{"compound": "CH7P7O4", "space_group": "#7", "method": "rVV10", "lowest Γ-point phonon frequency excluding acoustic modes (imaginary reported as negative) [cm-1]": 15.54}
{"compound": "Ga3AlSe4", "space_group": "#186", "method": "r2SCAN and r2SCAN+rVV10", "high-frequency dielectric constant": 6.58, "ionic permittivity": 2.00, "refraction index": 2.56, "birefringence magnitude": 0.340, "sub-bandgap reflectance": 0.193, "optical polarizability [Å³ per formula unit]": 30.6}
{"compound": "LiAgGaBO4", "space_group": "#82", "method": "r2SCAN", "density ρ [g/cm3]": 5.332, "average nearest-neighbor distance [Å]": 1.712, "cell parameter a [Å]": 4.714, "c-axis length [Å]": 7.268, "avg. NN distance at the Li site (4 neighbors) [Å]": 2.067}
{"compound": "SbP4O12", "space_group": "#4", "method": "r2SCAN", "net spin moment [μB/atom]": 0.00}
{"compound": "PbTaSe2", "space_group": "#187", "method": "r2SCAN", "V_zz(Pb) [×10²¹ V/m²]": 76.1, "EFG asymmetry parameter η at the Pb site": 0.00, "V_zz(Ta) [×10²¹ V/m²]": -8.82, "EFG asymmetry parameter η at the Ta site": 0.00, "magnitude of e²qQ/h at the Ta site [MHz]": 676, "highest-frequency Ta NQR line [MHz]": 145}
{"compound": "SrCaY2", "space_group": "P4mm", "method": "r2SCAN", "first-neighbor distance r(Y–Y) [Å]": 3.49, "shortest Ca–Y bond length [Å]": 3.74, "first-neighbor distance r(Sr–Sr) [Å]": 3.86}
{"compound": "Nb2CrB2", "space_group": "P4/mbm", "system": "(100) surface, ending in Cr over B", "method": "r2SCAN", "workfunction [eV]": 3.92}
{"compound": "KPt5Ge2", "space_group": "Immm", "method": "r2SCAN", "real relative permittivity (n² − k²) at 633 nm": -2.2, "imaginary part of the relative permittivity at 633 nm": 21}
{"compound": "pyrite-type MgF2", "system": "at 8 GPa", "experimental value": "MgF2 (P42/mnm) at ambient pressure: volume = 10.73 Å³/atom (diffraction)", "method": "r2SCAN", "volume per atom [Å³/atom]": 9.3}
{"compound": "Hf2In (101) surface", "space_group": "#139", "system": "terminated by a half layer of In, with Hf beneath", "method": "r2SCAN", "direction-averaged surface stress (tensile positive) [N/m]": 1.1}
{"compound": "RhI3", "space_group": "#148", "method": "r2SCAN shifted to the HSE06 gap+SOC", "calculated optical absorption onset relative to E_g [eV]": 0.14, "absorption threshold for vertical transitions at α = 10 μm⁻¹ [eV]": 2.11, "direct optical absorption coefficient α at λ = 589 nm [per μm]": 9.6, "maximum theoretical PV efficiency for a 0.5-micrometer-thick absorber (direct absorption only) [%]": 21.4}
{"compound": "CuMgO2", "space_group": "#141", "method": "HSE06", "calculated minimum direct band gap [eV]": 3.05}